First-principles data

Compound	Symmetry	Case	Functional	Result	observed
InAg3Cl7	Cm	-	r2SCAN+rVV10	states at the Fermi level per eV per atom of its element (Ag 4d) 0.59; states at the Fermi level per eV per atom of its element (In 5s) 0.005; states at the Fermi level per eV per atom of its element (In 5p) 0.011; states at the Fermi level per eV per atom of its element (Cl 3p) 0.33	-
Pb2CdO2At2	C2/m	-	r2SCAN+rVV10	formation energy -1.0 eV per atom	-
C6H14N4O4S	C2/c	-	r2SCAN+rVV10 shifted to the HSE06 gap	refractive index at long wavelengths 1.62; electronic permittivity 2.63; refractive index at 589 nm 1.64; birefringence at long wavelengths 0.102; birefringence at 589 nm 0.105; Abbe number 62	-
C4H7ClN2Na2O4S	Imma	hole-type charge carriers	r2SCAN + SOC	highest power factor over relaxation time (300 K) 6.6 ×10¹⁰ W/(m K² s); highest power factor over relaxation time (600 K) 9.5 ×10¹⁰ W/(m K² s); highest power factor over relaxation time (900 K) 11 ×10¹⁰ W/(m K² s)	-
Sn2Co4Mn2C	I4/mmm	-	r²SCAN	quadrupole coupling size (Co) 28.9 MHz; highest NQR line (Co) 5.72 MHz; field gradient Vzz (Sn) 5.24 ×10²¹ V/m²; field gradient's asymmetry (Sn) 0.00; field gradient Vzz (C) -0.28 ×10²¹ V/m²; field gradient's asymmetry (C) 0.00	-
ZnFe2	P-3m1	-	r²SCAN	elastic constant (C11) 278 GPa; elastic constant (C12) 99.7 GPa; elastic constant (C13) 58.5 GPa; elastic constant (C33) 319 GPa; elastic constant (C44) 61.4 GPa; elastic constant (C14) -54.2 GPa	-
LiH	F-43m	-	HSEsol	volume 10 Å³ per atom	LiH (Fm-3m): volume 8.16 Å³/atom (diffraction)
Cu2GeS3(010) surface	Imm2	terminated by CuS over GeS	r²SCAN	outer atoms move out from slab middle (Cu) -0.52 Å; outer atoms move out from slab middle (S) 0.05 Å	-
La2InO2	I4/mmm	-	r²SCAN	bulk modulus 56 GPa	-
baddeleyite-type TiO2	P21/c	C on O's site, site 4e at 0.05 0.74 0.54	HSE06	transition level above valence band (+4/+3) 2.57 eV; transition level below conduction band (+4/+3) 1.27 eV; transition level above valence band (0/-2) 2.64 eV; transition level below conduction band (0/-2) 1.20 eV	-
AlCoZr4	I422	-	r²SCAN	field gradient Vzz (Zr) -8.09 ×10²¹ V/m²; field gradient's asymmetry (Zr) 0.82; quadrupole coupling size (Zr) 34.4 MHz; highest NQR line (Zr) 9.38 MHz; field gradient Vzz (Co) -0.29 ×10²¹ V/m²; field gradient's asymmetry (Co) 0.00	-
TaCs3SeTe3	R3m	-	mBJ	mean electron effective mass 1.36 electron masses	-
Pt11Zr9	I4/m	-	r²SCAN	interband ε2 (3 eV) 14; interband ε2 (5 eV) 12	-
Ga5Mg2	C2/m	-	r²SCAN	absorption of a small sphere in water (400 to 700 nm) 3.7 μm²/μm³; absorption of a small sphere in water (700 to 1350 nm) 1.2 μm²/μm³	-
AlMn2Si	I4/mmm	-	r²SCAN	mean on site force constant (Mn) 147 N/m; mean on site force constant (Al) 153 N/m; mean on site force constant (Si) 129 N/m	-
CuC3N3H4Br	P-1	-	r2SCAN+rVV10 and r2SCAN	electron Frohlich coupling 4.31; electron polaron binding 92 meV; hole Frohlich coupling 7.40; mean longitudinal polar phonon 19 meV	-
Ni3V2O8	Cmce	at 300 K	r2SCAN+U	lattice thermal conductivity 12 W/(m K); isotopically pure lattice thermal conductivity 12 W/(m K); lattice thermal conductivity in 100 nm grains 6.7 W/(m K); lattice thermal diffusivity 4.3 mm²/s; isochoric heat capacity 2.86 MJ/(m³ K); heat capacity weighted anharmonic linewidth percent of frequency 1.4	-
V3CrS6	P-1	-	r²SCAN	field gradient Vzz (Cr) 1.65 ×10²¹ V/m²; field gradient's asymmetry (Cr) 0.99; quadrupole coupling size (Cr) 5.97 MHz; highest NQR line (Cr) 3.43 MHz	-
NpU2Tl3Te6	C2/m	-	r2SCAN+rVV10	distance to the next valence band of its spin 0.00 eV	-
PtCo3N	Pm-3m	-	r²SCAN	colour CIELAB (L*) 81; colour CIELAB (a*) -6; colour CIELAB (b*) 6; colour CIELAB (C*) 8	-
Si3N4	P3	temperature: 300	r²SCAN	lattice thermal conductivity in its best direction at 300 K by the Boltzmann equation in r2SCAN 134.30 W/(m K); mean lattice thermal conductivity with one isotope of each element at 300 K by the Boltzmann equation in r2SCAN 123.69 W/(m K); share of the heat-carrying phonons' scattering that is by four-phonon collisions at 300 K by the Boltzmann equation in r2SCAN 1.2 %; free path beyond which half of the heat is carried at 300 K by the Boltzmann equation in r2SCAN 728.9 nm; lattice thermal conductivity along a at 300 K by the Boltzmann equation in r2SCAN 114.88 W/(m K); lattice thermal conductivity along b at 300 K by the Boltzmann equation in r2SCAN 114.88 W/(m K)	Si3N4 (P63/m): thermal conductivity 69 W/(m K) (in the basal plane, 300 K)
Ru5MoHf2B2	P4/mbm	-	r²SCAN	colour CIELAB (L*) 81; colour CIELAB (a*) 0.00; colour CIELAB (b*) 1; colour CIELAB (C*) 1	-
ZnRh2Ir	I-4m2	-	PBEsol	bulk modulus 266 GPa	-
HgCu2SiSe2S2	C2	hole-type charge carriers	HSE06 + SOC	Seebeck coefficient at 900 K (doping 1e+18 per cm³) 712 μV/K; Seebeck coefficient at 900 K (doping 1e+19 per cm³) 518 μV/K; Seebeck coefficient at 900 K (doping 1e+20 per cm³) 328 μV/K; Seebeck coefficient at 900 K (doping 1e+21 per cm³) 171 μV/K	-
θ-Al2Cu	I4/mcm	neutral missing aluminum atom (V_{Al}), μ_Al at the Al-rich limit	r²SCAN	unrelaxed formation energy 1.43 eV; change of net moment 0.0 μB	-
C12H11ClO	Cc	-	r2SCAN+rVV10	electron mass (at 13° from the normal to the bc plane) 1.4 m_e; electron mass (at 13° from c) 2.8 m_e; electron mass (along b) 7.7 m_e	-
Al6Fe6Ti	Immm	-	r²SCAN	bulk modulus 136 GPa	-
Mn4BSb2	I4/mcm	-	r²SCAN	net magnetic moment 1.8 μB per atom	-
LaZr4Se8	R-3m	-	r2SCAN+rVV10	shear modulus 32.4 GPa; Young's modulus 80.3 GPa; Poisson ratio 0.24; density 5.44 g/cm³; hydrostatic bulk modulus 49.7 GPa; universal anisotropy index 1.1	-
KRhNpS3	Cmcm	-	r²SCAN	energy above hull 122 meV/atom; cohesive energy 4.64 eV/atom; density 5.53 g/cm³; formation energy with spin-orbit coupling -1.382 eV/atom	-
RuY3	Cmcm	-	r²SCAN	colour CIELAB (L*) 77; colour CIELAB (a*) 1; colour CIELAB (b*) -1; colour CIELAB (C*) 1	-
Rh2FeSr2	C2/c	-	r²SCAN	states at the Fermi level per eV per atom of its element (Sr 4d) 0.28; states at the Fermi level per eV per atom of its element (Fe 3d) 0.61; states at the Fermi level per eV per atom of its element (Rh 4d) 0.24	-